| Compound | Space group | Case | Functional | Result | measured |
|---|---|---|---|---|---|
| PtSc6O12 | R-3 | - | r²SCAN | SOC-corrected cohesive energy 6.43 eV per atom | - |
| full-Heusler ScPd2Pb | - | (111) face, outermost layer Pd, subsurface Pb | r²SCAN | vacuum work function 4.0 eV | - |
| BaPtZnIn | R3m | -0.75% uniaxial deformation along [0001] | HSE12s+SOC | computed band gap 0.0 eV | - |
| CsK2Sc(PO4)2 | P-3m1 | (0001) surface, ending in half a plane of Cs over O, from the bulk band edges | HSE06 | VBM depth below vacuum 6.2 eV | - |
| ZnScGaO4 | R3m | at 600 K | r²SCAN | lattice thermal conductivity along the a axis within a single 100 nm grain 5.6 W/(m K); phonon thermal conductivity in the b direction inside one 100 nm grain 5.6 W/(m K); grain-interior phonon thermal conductivity parallel to c at 100 nm grain size 2.6 W/(m K) | - |
| MgZn4Ge | F-43m | - | r²SCAN | optical reflectivity R at 450 nm 82 %; optical reflectivity R at 550 nm 83 %; optical reflectivity R at 633 nm 83 %; optical reflectivity R at 650 nm 83 % | - |
| MnSnO4 | Cmmm | at 600 K | r2SCAN+U | median heat-carrier speed in the least thermally conductive direction 3.0 km/s; median τph (heat carriers, lowest-κ direction) 6.6 ps | - |
| TlMn2Se4 | P2/m | - | Boltzmann equation in r2SCAN | relative coherence contribution to the lattice thermal conductivity at 300 K (BTE, r2SCAN) 12.26 %; mean fractional phonon linewidth at T = 300 K from r²SCAN Boltzmann transport calculations 4.72 % | - |
| AuCuS | Cmcm | - | MACE-MPA-0 (machine-learned potential) | lowest zone-centre optic mode frequency (negative when imaginary) 48.21 1/cm | - |
| HgBeTe2 | Pmc21 | - | r2SCAN+rVV10 | energy above the convex hull 36 meV atom⁻¹; E_coh 2.68 eV per atom; density ρ 6.92 g cm⁻³; ΔEf with SOC -0.279 eV per atom | - |
| ScIrO4 | P21/c | - | r²SCAN | maximum spin moment within an atomic sphere 0.68 μ_B; E(best non-AM order) − E(best AM order) -79 meV per magnetic atom | - |
| Pm-3m ScPt3(111) on P63/mmc Ru(10-11), fit 3 | - | - | r2SCAN+rVV10 | work of interfacial separation 4.76 J/m2; shortest nearest-neighbor distance across the interface 2.56 Å; work function of ScPt3 minus that of Ru -0.0662 eV | - |
| La2YThN4 | P2/m | - | r²SCAN | bulk modulus 152 GPa | - |
| KScO2 | R-3m | - | HSE06 | computed direct gap Eg^dir 5.89 eV; computed fundamental gap including spin–orbit effects 5.35 eV | - |
| BaPd(IO3)4 | P1 | - | SCAN | volume 17 A^3/atom | volume 16.60 Å³/atom (293 K, diffraction) |
| Rb3GdBr2Cl4 | C2 | - | r2SCAN+rVV10 | occupation n_4p per Rb atom 6.0; centre of gravity of the occupied Rb 4p states with respect to the top of the valence band -8.80 eV; occupation n_5d per Gd atom 1.6; occupation n_4f per Gd atom 7.1; centre of gravity of the occupied Gd 4f states with respect to the top of the valence band -3.21 eV; occupation n_4p per Br atom 5.6 | - |
| ZrTiGe2O8 | P2 | Si incorporated on the Ge sublattice (Si(Ge)) (site 1 of 2), site fraction 1/4 | r²SCAN | substitution energy E_sub -3.0 eV | - |
| orthorhombic Y2Mo3O12 | Pbcn | - | r²SCAN | volume 21 A^3/atom | Y2Mo3O12 (P-421m): volume 16.54 Å³/atom (293 K, diffraction) |
| Y8Ir | P-62m | - | r²SCAN | avg. Bader vol. (Y) 29.4 Å³; avg. Bader vol. (Ir) 37.0 Å³ | - |
| Mg5CdS6 | C2/m | (131) face, outermost layer Mg5CdS6, subsurface Mg5CdS6, from the bulk band edges | HSE06 | VBM depth below vacuum 5.7 eV | - |
| ZrNiZn4 | Cmcm | - | r²SCAN | shear modulus μ 38 GPa; modulus of elasticity 103 GPa | - |
| In2Si2O7 | C2/m | temperature: 500 | Boltzmann equation in r2SCAN | average lattice thermal conductivity at 500 K from the Boltzmann transport equation with r2SCAN 5.29 W/(m K); worst-direction phonon thermal conductivity kph at 500 K (Boltzmann transport, r2SCAN) 4.63 W/(m K); max/min LTC anisotropy at 500 K (DFT-r2SCAN + BTE) 1.29; mean fractional phonon linewidth at T = 500 K from r²SCAN Boltzmann transport calculations 3.06 %; relative coherence contribution to the lattice thermal conductivity at 500 K (BTE, r2SCAN) 7.88 % | - |
| Tl2ReBr2F4 | C2/m | - | r2SCAN+rVV10 | modulus of the Re atomic spin moment with SO coupling 1.38 μ_B | - |
| ErPO4 | I41/amd | - | HSEsol | volume 11 A^3/atom | volume 11.73 Å³/atom (diffraction) |